Experimental results

Sr3TaFe3Si2O14 (langasite, P321, 23 atoms per cell, 300 K, x-ray powder diffraction) was studied experimentally, and its cell volume equals 304.3 Å³. ThFe2Ge2 (ThCr2Si2 type, I4/mmm, 10 atoms per cell, powder, X-ray diffraction) was studied experimentally, and its cell volume equals 171.1 Å³.